First-principles data

According to DFT-r2SCAN, MnZnSe₂ (R3̄m, No. 166) (remark: not the ground state) has a lowest optical phonon at the zone centre (negative if imaginary) of 41.36 cm⁻¹.
At the a learned potential level, Pd₂Cu₁₁Zn₇ (P4/mmm, No. 123) (pair: Cu Zn) shows a cost of the cheapest exchange of two atoms by a learned potential, in cells that it relaxed and DFT didn't of -0.14 eV and a height of the lowest other order in the smallest cells, or in any if it lies clearly below the crystal, by a learned potential, in cells that it relaxed and DFT didn't of -7 meV per atom.
At the a hydrogen-like model (on r2SCAN's band mass) level, Na in an interstitial position in CuZn₂AlSe₄ (I4̄2m, No. 121) (remark: a hydrogen-like estimate) shows a defect's donor level, below the conduction-band bottom of 0.02 eV and a defect's deepest level, from the nearer band edge of 0.02 eV.
At the PET-OMat-S (machine-learned potential) level, Ni₇Si₃ (C2/m, No. 12) (remark: without LO-TO splitting) shows a highest zone-center phonon of 382 cm-1.
According to DFT-r2SCAN, Ca2ScSbO6 (P21/c) (at 300 K) has a frequency below which heat is carried (50%) of 83 cm-1 and a frequency below which heat is carried (90%) of 202 cm-1.
At the r2SCAN+rVV10 level, ordered Sn₀.₅Ge₀.₅Se (Pmn2₁, No. 31) (T/K = 600) shows a median speed (heat carriers along the best direction) of 1.3 km/s and a median lifetime (heat carriers along the best direction) of 3.9 ps.
At the r2SCAN+SOC level, conduction electrons in Ba₂ZnBiAs (P2₁/m, No. 11) (remark: The undoped crystal's own electrons and holes change the coefficient by 10 μV/K or more up to 10¹⁹ per cm³ at 600 K and up to 10²⁰ at 900 K, and the second set's often at heavier doping and lower temperature too. Those values, of which some even have their sign reversed, hang on the gap, and on giving electrons and holes the same relaxation time. r2SCAN usually makes a gap too narrow. HSE06 gives these bands a gap of 0.57 eV) shows a highest power factor over relaxation time (300 K) of 18 ×10¹⁰ W/(m K² s), a highest power factor over relaxation time (600 K) of 39 ×10¹⁰ W/(m K² s) and a highest power factor over relaxation time (900 K) of 56 ×10¹⁰ W/(m K² s).
According to DFT-r2SCAN, V₂MoRh (Cmcm, No. 63) has a volume of 13.9 Å³/atom.
According to DFT-r2SCAN, Mg2Si (Fm-3m) (-2.4% uniaxial strain along [001]) (remark: without LO-TO splitting) has a highest zone-center phonon of 295 cm-1. As measured, unstrained Mg2Si (Fm-3m) has a highest zone-centre phonon of 266.9 cm⁻¹ (300 K, infrared-active TO mode).
At the r2SCAN+rVV10 level, CsNaPbS₂ (C2/m, No. 12) shows a volume of 33.4 Å³/atom.
According to DFT-r2SCAN, La₂Zn₃InGa₄ (P4̄m2, No. 115) has a resistivity times mean free path along worst axis of 39.5 ×10⁻¹⁶ Ω m².
According to DFT-r2SCAN, rippite (KNbSi₂O₇) has a mean Bader charge (K) of 0.89 e, a mean Bader charge (Nb) of 2.94 e, a mean Bader charge (Si) of 3.35 e and a mean Bader charge (O) of -1.50 e.